[measured] W2C (P-31m, 9 atoms per cell, neutron powder diffraction): volume of the conventional unit cell = 110 Å³
[measured] TbO2 (fluorite, Fm-3m, 12 atoms per cell, 298 K): volume of the conventional unit cell = 142 Å³
[measured] Y3Co (Pnma, 16 atoms per cell, single crystal, 180 K, single-crystal neutron diffraction): volume of the conventional unit cell = 421 Å³
[measured] Sr2H3NO6 (P-62m, 12 atoms per cell, single crystal, single-crystal X-ray diffraction): volume of the conventional unit cell = 134 Å³
[measured] ThAs2 (Cu2Sb type, P4/nmm, 6 atoms per cell): volume of the conventional unit cell = 143 Å³
[measured] Y3Rh (Pnma, Z = 4, powder X-ray diffraction): volume of the conventional unit cell = 431 Å³
[measured] NiI2 (R-3m, hexagonal axes, 9 atoms per cell, single crystal, single-crystal X-ray diffraction): volume of the conventional unit cell = 266 Å³
[measured] Ho2SiO5 (P21/c, 32 atoms per cell, diffraction): volume of the conventional unit cell = 399 Å³
[measured] Rb2ThF6 (hexagonal, P-62m, Z = 1): volume of the conventional unit cell = 156 Å³
[measured] C12H12ISSi (P-1, Z = 2, 293 K, diffraction): volume of the conventional unit cell = 650 Å³
[measured] Cu2O (cuprite, Pn-3m, 6 atoms per cell): volume of the conventional unit cell = 78 Å³
[measured] URh2Si2 (ThCr2Si2 type, I4/mmm, Z = 2): volume of the conventional unit cell = 161 Å³
[measured] BPH9C6Br3 (P21/c, Z = 4, 143 K, diffraction): volume of the conventional unit cell = 1150 Å³
[measured] GeTe (NaCl type, Fm-3m, 8 atoms per cell, 873 K): volume of the conventional unit cell = 218 Å³
[measured] TiSb2 (tetragonal CuAl2-type, I4/mcm, 12 atoms per cell, 298 K, single crystal X-ray diffraction): volume of the conventional unit cell = 256 Å³
[measured] LiCoPO4 (Pnma, Z = 4, 298 K, diffraction): volume of the conventional unit cell = 284 Å³
[measured] AgGaS2 (chalcopyrite, I-42d, 16 atoms per cell): volume of the conventional unit cell = 338 Å³
[measured] MgCe (CsCl type, Pm-3m, Z = 1): volume of the conventional unit cell = 60 Å³
[measured] Sr3Ta6Si4O26 (P-62m, Z = 1, diffraction): volume of the conventional unit cell = 525 Å³
[measured] Ho7FeI12 (R-3, hexagonal axes, Z = 3, single crystal, 293 K, single-crystal X-ray diffraction): volume of the conventional unit cell = 2150 Å³
[measured] TiCr2 (C36, P63/mmc, 24 atoms per cell): volume of the conventional unit cell = 337 Å³
[measured] IrF3 (VF3 type, R-3c, hexagonal axes, 24 atoms per cell): volume of the conventional unit cell = 291 Å³
[measured] Tl (β, bcc, Im-3m, 2 atoms per cell, phase stable above 230 C): volume of the conventional unit cell = 58 Å³
[measured] NbFe2 (MgZn2 type (C14), P63/mmc, Z = 4): volume of the conventional unit cell = 160 Å³
[measured] Mn3Ga (D022, I4/mmm, Z = 2): volume of the conventional unit cell = 108 Å³
[measured] ScI3 (BiI3 type, R-3, hexagonal axes, 24 atoms per cell): volume of the conventional unit cell = 903 Å³
[measured] Li5VP2O8F2 (P21/c, 72 atoms per cell, 150 K, diffraction): volume of the conventional unit cell = 712 Å³
[measured] CsZnPO4 (Pna21, 28 atoms per cell, diffraction): volume of the conventional unit cell = 471 Å³
[measured] V3Si (A15, Pm-3n, Z = 2): volume of the conventional unit cell = 105 Å³
[measured] C5H5O (P-1, 44 atoms per cell, 293 K, diffraction): volume of the conventional unit cell = 428 Å³
[measured] C9H9N2O3 (P1, Z = 2, 120 K, diffraction): volume of the conventional unit cell = 439 Å³
[measured] HfC (Fm-3m, 8 atoms per cell, X-ray diffraction): volume of the conventional unit cell = 100 Å³